DFT results

As measured, In2S3 (beta, I41/amd) has a highest zone-centre phonon of 368 cm⁻¹ (300 K, Raman). indium sulfide (In2S3) (R-3c) was studied in PET-OMAD-S (machine-learned potential) (remark: without LO-TO splitting), where its highest phonon wavenumber at q = 0 (without LO–TO splitting) equals 334 cm⁻¹. As measured, CaMgC2O6 (R-3) at ambient pressure has a = 4.814, c = 16.033 Å (polycrystal, powder X-ray diffraction). As measured, CaMgC2O6 (dolomite, R-3) at ambient pressure has a density of 2.87 g/cm³ (specific gravity). Within PBEsol, dolomite CaMgC2O6 (R-3) (at 4 GPa) is found to have an a-axis lattice constant of 4.782 Å, a c lattice constant of 15.46 Å, a crystallographic density Dx of 2.999 g cm⁻³, an avg. NN distance rNN of 1.470 Å, a minimum distance from Ca to its nearest neighbors of 2.333 Å and a maximum first-shell bond length around calcium of 2.333 Å. potassium beryllium phosphide (KBe2P2) (I4/mmm) was studied in PBEsol, where its intrinsic resistivity at 300 K equals 32.1 μΩ-cm. Li2Al2SeSCl4 (P-1) was studied in r2SCAN+rVV10, where its crystallographic density Dx equals 2.46 g cm⁻³, its decomposition energy ΔEd (compound minus competing phases) equals 45 meV per atom and its cohesive energy equals 3.86 eV/atom. Within PBEsol, intermetallic TiCu2Al (P4mm) is found to have a lowest zone-center optical phonon frequency (negative if imaginary) of 181.5 cm⁻¹, a ρab (phonon-limited, 300 K) of 24.05 μΩ-cm, a ρph(300 K) along c of 22.62 μΩ-cm, an electron-phonon mass enhancement parameter λ of 0.428 and an electron mean free path (EMFP) at 300 K of 5.670 nm. Within r2SCAN, MoAl5B2C2 (P-6m2) (spin-paired calculation) is found to have a crystallographic density Dx of 3.75 g cm⁻³, a cohesive energy of 5.16 eV/atom and a DOS at EF of 0.22 per eV per atom. Co3S2Br2 (P-4m2) was studied in r2SCAN+rVV10, where its crystallographic density Dx equals 4.40 g cm⁻³, its decomposition energy ΔEd (compound minus competing phases) equals 24 meV per atom and its cohesive energy equals 3.97 eV/atom. The (010) facet of ordered Al0.25Ga0.75N (Cm) (7.9 Å thick) was studied in PBEsol, where its surface energy σ equals 2.02 J m-2. WOCl3 (Imm2) was studied in HSE06, where its calculated Eg equals 1.39 eV. InAl2P2As (I-4m2) (+3% (001) biaxial strain) was studied in revTPSS, where its ΔE vs. the undeformed cell equals 12.46 meV per atom and its avg. in-plane stress (+ = tension) equals 2.863 GPa. Within r2SCAN, radium barium oxide (Ra3BaO4) (P-6m2) is found to have a net magnetization of 0.00 μB/atom. Within PBEsol, TiHfCO (P4/mmm) is found to have a lowest zone-center optical phonon frequency (negative if imaginary) of 186.7 cm⁻¹, a ρab (phonon-limited, 300 K) of 17.43 μΩ-cm, a ρph(300 K) along c of 24.23 μΩ-cm, an electron-phonon mass enhancement parameter λ of 0.672 and an electron mean free path (EMFP) at 300 K of 4.629 nm.